Simulation summary

r2SCAN+U+rVV10 and r2SCAN+U predicts that WO3N2H4 (P3221) has a ν of the strongest IR band of 812 1/cm, an integrated molar absorption coefficient of the strongest IR band of 1424 km/mol, an infrared intensity sum of 7148 km/mol and a max. polar LO freq. of 3397 1/cm.
r²SCAN gives Ba2In4GaAl3 (P-4m2, tetragonal) an average Bader volume of Ba of 28.4 Å3, an average Bader volume of In of 31.0 Å3, an average Bader volume of Ga of 24.1 Å3 and an average Bader volume of Al of 20.6 Å3.
r²SCAN predicts that HfZrO4 (Cmmm) has a Hill-averaged shear modulus GH of 105.3 GPa, a Young's modulus (Voigt–Reuss–Hill average) of 273.1 GPa, a Voigt-Reuss-Hill Poisson ratio ν_VRH of 0.297, a vL (polycrystal) of 7.064 km s⁻¹ and a transverse elastic wave velocity in the polycrystal of 3.796 km s⁻¹.
r²SCAN predicts that VFe4Co (P4/mmm, tetragonal) has a net magnetization of 1.71 T and a spin polarization at the Fermi level of -22 %.
r²SCAN gives TlSr2RuO6 (C2/m, monoclinic) a hole effective mass mh* at 8° from the (001) normal of 2.0 m₀, a b-axis hole effective mass of 2.2 m₀ and a mh at 8° to [100] of 4.0 m₀.
GGA-PBEsol gives ordered Sc0.25Al0.75N (Amm2, orthorhombic) (under 5 GPa pressure) a lowest zone-center optical phonon frequency (negative if imaginary) of 168.9 1/cm, an average lattice thermal conductivity at room temperature of 84.39 W m-1 K-1 and an average lattice thermal conductivity of the isotopically pure crystal at room temperature of 84.46 W m-1 K-1.
the study of doping limits (r2SCAN+rVV10, against HSE06's band edges) predicts that 2H ε-gallium(II) selenide has a p-type dopability limit above the valence band edge of -0.85 eV.
r²SCAN predicts that Fe2NiSi (P4/mmm, tetragonal) has a total magnetic moment per atom of 1.28 Bohr magnetons per atom. Experimentally, Fe2NiSi (inverse Heusler, Hg2CuTi type, F-43m) has a saturation moment per atom of 1.025 μB (SQUID magnetometry).
r²SCAN predicts that kurgantaite SrCaB5O9Cl·H2O has a B/G ratio of 1.67, a longitudinal acoustic velocity of 7.13 km s⁻¹, a shear-wave speed cs of 4.12 km s⁻¹, a Debye sound velocity vD of 4.57 km s⁻¹, a TD of 623 K and an amorphous limit of the lattice thermal conductivity of 1.8 W m-1 K-1.
r2SCAN+U predicts that FeTi2(PO4)3 (R-3c) has an effective density of states in the valence band at room temperature of 5.3e+20 cm^-3, an energy separation to the next valence band of the same spin of 0.00 eV and a magnitude of the VBM offset between spin channels of 1.65 eV.
r²SCAN predicts that Sc4Co2IrCu (R-3m, rhombohedral) has a Sc 3d partial density of states at the Fermi level per eV per Sc atom of 0.56, a Co 3d partial density of states at the Fermi level per eV per Co atom of 0.35, an Ir 5d partial density of states at the Fermi level per eV per Ir atom of 0.14 and a Cu 3d partial density of states at the Fermi level per eV per Cu atom of 0.21.
HSE06 + SOC gives electrons in Sr4HfO6 (R-3c) a Seebeck coefficient S at T = 900 K and doping concentration 1e+18 cm⁻³ of -774 μV K⁻¹, a Seebeck coefficient S at T = 900 K and doping concentration 1e+19 cm⁻³ of -576 μV K⁻¹, a Seebeck coefficient S at T = 900 K and doping concentration 1e+20 cm⁻³ of -377 μV K⁻¹ and a Seebeck coefficient S at T = 900 K and doping concentration 1e+21 cm⁻³ of -172 μV K⁻¹.
r²SCAN predicts that LaYPt (P4/nmm, tetragonal) has an EFG asymmetry parameter η at the La site of 0.00, an yttrium electric field gradient (Vzz) of 1.85 ×10²¹ V/m² and an EFG asymmetry parameter η at the Y site of 0.00.
r2SCAN+rVV10 with HSE06 band edges gives an aluminum-on-zinc substitution (Al(Zn)) in Zn3BeTe4 (P-43m, cubic) a zero-phonon line (ZPL) for hole capture at q = -1 of 1.97 eV, a relaxation energy for hole capture in charge state -1 of 0.71 eV, an emission peak energy for radiative hole capture in charge state -1 of 1.26 eV and a 300 K emission peak width (FWHM) for capture of a VBM hole by the -1 charge state of 0.46 eV.
r2SCAN+rVV10 predicts that PbIn2Te2Se2 (Cccm, orthorhombic) has a formation energy of -0.53 eV/atom.
r2SCAN+rVV10 gives S69As24Sb7 glass (remark: a learned potential made the glass) a specific mass of 3.01 g/cm^3.
r2SCAN+rVV10 predicts that SrIn2Se2S2 (Cccm, orthorhombic) (at a temperature of 300 K) has a phonon thermal conductivity in the a direction inside one 100 nm grain of 2.3 W m-1 K-1, an intragranular κ_lat along the b axis (grain size 100 nm) of 1.2 W m-1 K-1 and a lattice thermal conductivity along the c axis within a single 100 nm grain of 1.1 W m-1 K-1.
r²SCAN predicts that a niobium-on-hafnium substitution (Nb(Hf)) (13-fold site) in Hf6CoZn2 (P-62m, hexagonal) (with 16.7% niobium) has a density of states N(E) averaged over approximately EF ± 0.4 eV of 1.042 states/eV per atom.
PBEsol+DMFT at 600 K with U = 8.1 eV and a fixed double counting, paramagnetic gives LiMgNi2Ti8N12 (C2/m) (u: 8.1, double counting: fixed, bands: pbesol, kelvin: 600) a PM-state E_gap (DMFT) of 0.0 eV, a ratio of the DMFT effective mass to the band mass of 2.73, a γ_DMFT per f.u. of 93.3 mJ/(mol K²), a max. long-lived local moment mz (DMFT, PM phase) of 0.56 Bohr magnetons and a maximum DMFT instantaneous local moment √⟨m_z²⟩ of 1.38 Bohr magnetons.
r²SCAN predicts that β1-Cu3Al has a compression modulus of 152 GPa.
rev-vdW-DF2 gives SbNO2F6 (Cmmm, orthorhombic) (under 4 GPa pressure) a median of the optical transition energies of 9.419 eV.
r²SCAN predicts that karrooite (MgTi2O5) (Cmcm) has a binding energy Eb of the Frohlich hole polaron of 248 meV and an electron Fröhlich polaron binding energy of 299 meV.
r²SCAN predicts that Sc2NiCu3 (R-3m, rhombohedral) has a Sc 3d partial density of states at the Fermi level per eV per Sc atom of 0.92, a Ni 3d partial density of states at the Fermi level per eV per Ni atom of 0.43 and a Cu 3d partial density of states at the Fermi level per eV per Cu atom of 0.15.
r²SCAN gives La2Pd2ZnHgGa4 (C222) an average bond length from Hg to its 4 closest atoms of 2.669 Å.
HSE06 gives YCu2Sn2 (P4/nmm, tetragonal) ((001) plane strained biaxially by +2%) (remark: doubtful) a density of states N(E) averaged over approximately EF ± 0.2 eV of 0.254 states/eV per atom and a ΔE vs. the undeformed cell of 6.136 meV per atom.
r2SCAN with HSE06 band edges gives a chlorine-on-oxygen substitution (Cl(O)) in ordered Hg0.5Cd0.5O (C2/m, monoclinic) (remark: further charges may be stable; The perfect crystal gains by a distortion that a defect or a carrier set off in another calculation, so it is probably unstable at 0 K, and these numbers are for the undistorted form) a trap level Et − Ev (+1/0) of 1.79 eV.
r2SCAN+rVV10 gives ScTe4 (P4/mcc) a scandium 3d occupation number per atom of 1.8, a DOS-weighted average of E − EF over occupied Sc 3d states of -1.98 eV, a tellurium 5s occupation number per atom of 1.9, a DOS-weighted average of E − EF over occupied Te 5s states of -10.96 eV, a tellurium 5p occupation number per atom of 4.2 and a DOS-weighted average of E − EF over occupied Te 5p states of -2.57 eV.
r²SCAN predicts that AmCm(PO4)2 (I-4m2, tetragonal) has a magnitude of the spin contribution to the americium magnetic moment in the presence of SOC of 5.31 Bohr magnetons, an abs(ms) on Cm (SOC) of 6.31 Bohr magnetons and a net spin magnetic moment including spin–orbit interaction of 1.00 μB per formula unit.
LDA predicts that Zr2PdAg3Al2 (P3m1, trigonal) (remark: doubtful: it includes the strain energy of another functional's geometry) has a formation energy of -0.36 eV/atom.
GGA-PBEsol predicts that MgZnGeO4 (Imma, orthorhombic) has a formation energy of -1.98 eV/atom.
HSE12 gives NaLi2As (Fm-3m, cubic) (at the lattice parameters of NaLi2Sb) a calculated electronic band gap of 1.58 eV.
SevenNet-0 (machine-learned potential) gives ErNiGa5 (P4/mmm, tetragonal) a compression modulus of 76 GPa.